{"formula": "monoclinic LaPt3Al6", "sg": "P2_1/m, #11", "xc": "r2SCAN", "energy above hull [meV/atom]": 79, "cohesive energy [eV/atom]": 5.22, "states at Fermi level [per eV per atom]": 0.35, "unenhanced Sommerfeld coefficient [mJ/(mol K²)]": 8.3, "density [g/cm³]": 8.08, "formation energy with spin-orbit coupling [eV/atom]": -0.965}
{"formula": "monoclinic MnOsSi2", "sg": "P2_1, #4", "case": "under 6 GPa", "xc": "PBEsol+DMFT", "electronic heat capacity coefficient γ [mJ/(mol K²)]": 11.292}
{"formula": "rhombohedral BiZn2SbO6", "sg": "R3, #146", "xc": "r2SCAN", "vibrational entropy (50 K) [J/(mol K)]": 25, "vibrational entropy (100 K) [J/(mol K)]": 73, "vibrational entropy (200 K) [J/(mol K)]": 162, "vibrational entropy (298 K) [J/(mol K)]": 234, "vibrational entropy (600 K) [J/(mol K)]": 388, "vibrational entropy (1000 K) [J/(mol K)]": 510}
{"formula": "monoclinic Mo2SbS2", "sg": "P2_1/m, #11", "xc": "r2SCAN, harmonic, at constant volume", "harmonic heat capacity at 298 K by r2SCAN [J/(mol K)]": 110.0}
{"formula": "triclinic VSiTe3", "sg": "P-1, #2", "xc": "r2SCAN+rVV10", "energy above hull [meV/atom]": 25, "cohesive energy [eV/atom]": 3.79, "states at Fermi level [per eV per atom]": 0.31, "unenhanced Sommerfeld coefficient [mJ/(mol K²)]": 3.65, "density [g/cm³]": 5.56, "formation energy with spin-orbit coupling [eV/atom]": -0.333}
{"formula": "Sr2LaSnSe5", "sg": "Cmc21", "xc": "r2SCAN+rVV10", "energy above hull [meV/atom]": 100, "cohesive energy [eV/atom]": 4.54, "states at Fermi level [per eV per atom]": 0.23, "unenhanced Sommerfeld coefficient [mJ/(mol K²)]": 4.86, "density [g/cm³]": 5.27, "formation energy with spin-orbit coupling [eV/atom]": -1.754}
{"formula": "orthorhombic TaNbGe", "sg": "Fmmm, #69", "xc": "PBEsol+DMFT", "electronic heat capacity coefficient γ [mJ/(mol K²)]": 4.866}
{"formula": "orthorhombic Ti8VSn2", "sg": "Immm, #71", "xc": "r2SCAN", "energy above hull [meV/atom]": 68, "cohesive energy [eV/atom]": 4.61, "states at Fermi level [per eV per atom]": 0.70, "unenhanced Sommerfeld coefficient [mJ/(mol K²)]": 18.3, "density [g/cm³]": 5.69, "formation energy with spin-orbit coupling [eV/atom]": -0.184}
{"formula": "orthorhombic MnFePt", "sg": "Imm2, #44", "case": "at the lattice parameters of MnFeNi", "xc": "PBEsol+DMFT", "electronic heat capacity coefficient γ [mJ/(mol K²)]": 15.486}
{"formula": "orthorhombic Ta7NiSi4", "sg": "Amm2, #38", "xc": "a learned potential, harmonic, on a structure that the potential relaxed and DFT didn't", "ratio of the lowest phonon gap's upper edge to its lower (1 if there is no gap) by a learned potential": 1.54, "zero-point energy by a learned potential [meV per atom]": 39.8, "vibrational entropy at 298 K by a learned potential [J/(mol K)]": 358}
{"formula": "tetragonal SrPdGe", "sg": "I4_1md, #109", "xc": "r2SCAN", "energy above hull [meV/atom]": 34, "cohesive energy [eV/atom]": 4.02, "states at Fermi level [per eV per atom]": 0.42, "unenhanced Sommerfeld coefficient [mJ/(mol K²)]": 2.97, "density [g/cm³]": 6.14}
{"formula": "hexagonal VFeSb (11-20)", "sg": "P6_3/mmc, #194", "case": "6.5-Å-thick slab", "xc": "PBEsol+DMFT", "electronic heat capacity coefficient γ [mJ/(mol K²)]": 24.720}
{"formula": "triclinic Al6TaV3O16", "sg": "P-1, #2", "xc": "a learned potential, quasi-harmonic to first order, at constant pressure, without any electrons' part, on a structure that the potential relaxed and DFT didn't", "heat capacity at constant pressure at 300 K by a learned potential [J/(mol K)]": 442}
{"formula": "Sr2GdCu2RuO8", "sg": "P4/mbm", "xc": "r2SCAN", "energy above hull [meV/atom]": 6, "cohesive energy [eV/atom]": 5.30, "states at Fermi level [per eV per atom]": 0.09, "unenhanced Sommerfeld coefficient [mJ/(mol K²)]": 2.8, "density [g/cm³]": 6.74}
{"formula": "Ca2Ag5Au4", "sg": "Fmmm", "xc": "r2SCAN", "energy above hull [meV/atom]": 97, "cohesive energy [eV/atom]": 3.25, "states at Fermi level [per eV per atom]": 0.30, "unenhanced Sommerfeld coefficient [mJ/(mol K²)]": 7.8, "density [g/cm³]": 9.85, "formation energy with spin-orbit coupling [eV/atom]": -0.318}
{"formula": "trigonal PtTi2Te6", "sg": "P-31m, #162", "xc": "r2SCAN+rVV10", "energy above hull [meV/atom]": 78, "cohesive energy [eV/atom]": 4.06, "states at Fermi level [per eV per atom]": 0.41, "unenhanced Sommerfeld coefficient [mJ/(mol K²)]": 8.73, "density [g/cm³]": 6.92, "formation energy with spin-orbit coupling [eV/atom]": -0.607}
{"formula": "amorphous Ta69Ti21Zr10", "xc": "r2SCAN", "remark": "a learned potential made the glass; some cells are partly ordered", "vibrational entropy at 300 K [k_B per atom]": 4.68, "zero-point energy [meV/atom]": 25.3}
{"formula": "hexagonal Yb5Ru19P12", "sg": "P-62m, #189", "xc": "r2SCAN", "energy above hull [meV/atom]": 0.0, "cohesive energy [eV/atom]": 5.59, "states at Fermi level [per eV per atom]": 0.96, "unenhanced Sommerfeld coefficient [mJ/(mol K²)]": 81.4, "density [g/cm³]": 9.91, "formation energy with spin-orbit coupling [eV/atom]": -0.867}
{"formula": "CuPtCo2O4", "sg": "P2/m", "xc": "PBEsol+DMFT", "electronic heat capacity coefficient γ [mJ/(mol K²)]": 10.752}
{"formula": "tetragonal WMo2Ta", "sg": "P4/mmm, #123", "xc": "PET-OMAD-S (machine-learned potential)", "entropy at 298.15 K [J/(mol K)]": 125.88}
{"formula": "tetragonal Sr2RhAu3In4", "sg": "P-4m2, #115", "xc": "r2SCAN", "energy above hull [meV/atom]": 68, "cohesive energy [eV/atom]": 3.47, "states at Fermi level [per eV per atom]": 0.49, "unenhanced Sommerfeld coefficient [mJ/(mol K²)]": 11.6, "density [g/cm³]": 9.11, "formation energy with spin-orbit coupling [eV/atom]": -0.593}
{"formula": "rhombohedral PtTe", "sg": "R-3m, #166", "xc": "r2SCAN+rVV10", "energy above hull [meV/atom]": 41, "cohesive energy [eV/atom]": 4.64, "states at Fermi level [per eV per atom]": 0.48, "unenhanced Sommerfeld coefficient [mJ/(mol K²)]": 2.28, "density [g/cm³]": 11.04, "formation energy with spin-orbit coupling [eV/atom]": -0.301, "experiment": "Sommerfeld coefficient 3 mJ/(mol K²) (from 0.63 to 2.3 K, from the heat capacity, on a single crystal)"}
{"formula": "monoclinic HfRuGa2", "sg": "P2_1/m, #11", "xc": "r2SCAN", "energy above hull [meV/atom]": 82, "cohesive energy [eV/atom]": 5.09, "states at Fermi level [per eV per atom]": 0.48, "unenhanced Sommerfeld coefficient [mJ/(mol K²)]": 4.48, "density [g/cm³]": 10.73, "formation energy with spin-orbit coupling [eV/atom]": -0.505}
{"formula": "orthorhombic VSi2C3", "sg": "Cmc2_1, #36", "case": "Cmc21 chemical order, 56% hetero-pairs", "xc": "PBEsol+DMFT", "electronic heat capacity coefficient γ [mJ/(mol K²)]": 15.342}